Ag6SeF5 [C2/m]
functional: r²SCAN
mean Bader atomic volume of silver: 17.2 Å³
mean Bader atomic volume of selenium: 20.4 Å³
mean Bader atomic volume of fluorine: 12.0 Å³

MgLiNaSe2 [P3m1]
functional: SCAN
computed band gap E_g: 2.80 eV

IrNiCu3Al5 [Cm], +4.5% shear strain between [100] and [010]
functional: PET-OMat-S (machine-learned potential)
energy difference ΔE with respect to the unstrained lattice: 6.440 meV per atom
shearing stress: 3.238 GPa

LuBaF5 [C2/c]
functional: r²SCAN
splitting of the top two valence bands: 0.00 eV

nickel monoxide (NiO) [P42/mmc]
functional: r²SCAN
C33: 495.2 GPa
C44: 42.68 GPa
maximum zone-centre vibrational frequency of the computational cell: 704.6 1/cm
VRH Poisson's ratio: 0.372
speed of sound (longitudinal, polycrystalline): 6.794 km/s
shear sound speed (polycrystalline): 3.068 km/s
lab value: NiO (Fm-3m): longitudinal speed of sound = 6.6 km/s (293 K), transverse speed of sound = 3.68 km/s (293 K); NiO (R-3m): Poisson's ratio = 0.28 (single crystal, 298 K, Voigt-Reuss-Hill average of measured pseudocubic elastic constants)

hexagonal Ge2Bi2Te5, (0001) in-plane biaxial strain of -2.4%, no out-of-plane cell relaxation
functional: PBE0@PBE
computed smallest direct gap: 1.406 eV

NbCoLaCaO6 [Pc]
functional: r²SCAN+U
site-averaged Co spin moment (incl. induced contributions): 3 μ_B

Zr3N2 [R-3m]
functional: HSE
min. optical phonon freq. at Γ (imag. as negative): 105.0 1/cm